DFT results

Calculations on Ba2SrWO6 (space group Pn-3) with DFT (r2SCAN) yield a formation energy per atom of -3.0 eV/atom.
Calculations on Mg2Cu (space group Fddd) with SCAN yield a formation energy per atom of -0.2 eV/atom. Experimentally, it has a formation enthalpy of -28.8 kJ/mol (298 K).
Calculations on Co5Ni2 (space group C2/m) with DFT (r2SCAN) yield a formation energy per atom of 0.0 eV/atom.
With DFT (LDA), we obtain for lithium aluminum disulfide (LiAlS2) (space group R3m) a formation energy per atom of -1.3 eV/atom.
With DFT (r2SCAN), we obtain for Ti5Sb3P (space group P6_3/mcm) a formation energy per atom of -0.7 eV/atom.
With optB88-vdW, we obtain for Ba3Au2Ge4 (space group C2/m) (remark: doubtful: it includes the strain energy of another functional's geometry) a formation energy per atom of -0.7 eV/atom.
Calculations on ZnRuGa (space group Pmmm) with DFT-PBEsol yield a formation energy per atom of -0.2 eV/atom.
Calculations on Mg2VWO6 (space group P21/c) with r2SCAN+U yield a formation energy per atom of -2.6 eV/atom.
With DFT (r2SCAN), we obtain for Ga4O5 (space group Pnma) a formation energy per atom of -1.9 eV/atom.
Calculations on NiRh4Bi5 (space group P-6m2) with r2SCAN+rVV10 yield a formation energy per atom of -0.2 eV/atom.
With hybrid DFT (HSE06), we obtain for ordered Cs0.5K0.5LiTe (space group P4mm) a formation energy per atom of -1.2 eV/atom.
Calculations on Lu2Co2O7 (space group I4_1/a) with r2SCAN+U yield a formation energy per atom of -2.3 eV/atom.
Calculations on NbW3S2Se6 (space group P-6m2) with HSE06+D3(BJ) (remark: doubtful: it includes the strain energy of another functional's geometry) yield a formation energy per atom of -0.8 eV/atom.
Calculations on Li2MnSnCl8 (space group P2/m) with r2SCAN+U+rVV10 yield a formation energy per atom of -1.5 eV/atom.
Calculations on Mn3Al2Si3O12 (space group Ia-3d) with DFT (r2SCAN) yield a formation energy per atom of -2.8 eV/atom. Measurements on Mn3Al2Si3O12 (Ia-3d) find a formation enthalpy of -5695 kJ/mol (polycrystal).
With DFT (r2SCAN), we obtain for Hf5Ru4Ag (space group P4/mmm) a formation energy per atom of -0.7 eV/atom.
Calculations on Sr3Al3N5 (space group P-1) with hybrid DFT (HSE06) yield a formation energy per atom of -1.1 eV/atom.
Calculations on La8Si3Te4S (space group R-3m) with r2SCAN+rVV10 yield a formation energy per atom of -1.6 eV/atom.
Calculations on Mn5Pd6Ga (space group Immm) with DFT (r2SCAN) yield a formation energy per atom of -0.5 eV/atom.
With r2SCAN+rVV10, we obtain for AgInTiTe3 (space group P21/m) a formation energy per atom of -0.5 eV/atom.
With r2SCAN+D3(BJ), we obtain for SbAsTe3 (space group C2/m) a formation energy per atom of 0.0 eV/atom.
Calculations on Mg2Au3Zn (space group P4/mmm) with DFT (r2SCAN) yield a formation energy per atom of -0.5 eV/atom.
With DFT (r2SCAN), we obtain for Hf5CN4 (space group R-3m) a formation energy per atom of -1.8 eV/atom.
With DFT (r2SCAN), we obtain for Mg4Rh2AlSi (space group P-6m2) a formation energy per atom of -0.5 eV/atom.